Simulation summary

RhBa$_3$O$_6$ (C2/m)
functional: r2SCAN + spin-orbit coupling
MAE/V: 0.11 MJ/m³
magneto-crystalline anisotropy energy E$_{MCA}$: 0.12 meV per magnetic atom

hexagonal GeSb$_4$Te$_7$ (P-3m1), manganese at the germanium position, 1 out of 4
functional: rev-vdW-DF2
substitutional energy: 0.25 eV

HgNa$_2$Rb$_2$As$_2$ (R-3m), at the lattice parameters of K$_2$Na$_2$HgAs$_2$
functional: PBEsol
remark: without LO-TO splitting
highest phonon wavenumber at q = 0 (without LO–TO splitting): 256 1/cm

Pt$_5$Pd$_2$Ta (I4/mmm)
functional: r²SCAN
bulk modulus B: 241 GPa

R-3 BiI3(0001) on Fd-3m Si(111)
functional: r2SCAN+rVV10 with HSE06 band edges
VBM of BiI$_3$ relative to Si: -0.553 eV
CBM of BiI$_3$ relative to Si: 0.333 eV

Sc12MgFe6 (Im-3)
functional: r²SCAN
D(E$_F$): 0.99 per eV per atom

VZrAgO$_5$ (C2/c)
functional: r2SCAN shifted to the HSE06 gap
direct-transition absorption onset at α = 1 × 10⁴ cm⁻¹: 3.71 eV
theoretical absorption onset relative to the band gap: 0.25 eV
direct-transition absorption onset at α = 10 × 10⁴ cm⁻¹: 3.81 eV
direct contribution to the absorption coefficient at 589 nm: 0.00 per μm
theoretical maximum power conversion efficiency of a 0.5 μm thick solar cell from direct absorption: 0.6 %

Mn$_3$PbBr$_8$ (R-3m)
functional: r2SCAN+U+rVV10
electron effective mass in the ab plane: 1.8 m_e

NiPtGe2 (Pmc21)
functional: r²SCAN
ΔH$_f$: -0.37 eV per atom

Zn$_2$Rh$_5$Y$_2$Sb (P4/mbm)
functional: r²SCAN
interband contribution to ε$_2$ at 3 eV: 11
interband contribution to ε$_2$ at 5 eV: 11

PtYb$_2$Ge$_6$ (Amm2)
functional: r²SCAN
PDOS(E$_F$) of ytterbium 5d orbitals per eV per atom of Yb: 0.36
PDOS(E$_F$) of ytterbium 4f orbitals per eV per atom of Yb: 1.29
PDOS(E$_F$) of platinum 5d orbitals per eV per atom of Pt: 0.25
PDOS(E$_F$) of germanium 4s orbitals per eV per atom of Ge: 0.027
PDOS(E$_F$) of germanium 4p orbitals per eV per atom of Ge: 0.29

orthorhombic MgGeN$_2$
functional: HSE06
theoretical VBM–CBM gap: 4.15 eV
experiment: MgGeN2 (Pna21): band gap 4.28 eV (film, optical transmittance)